| Crystal | Case | Theory | Volume [Å³/atom] | expt. |
|---|---|---|---|---|
| beta-SiC | at 4 GPa | PET-OMAD-S (machine-learned potential) | 10 | SiC (F-43m) at ambient pressure: volume = 10.35 Å³/atom (diffraction) |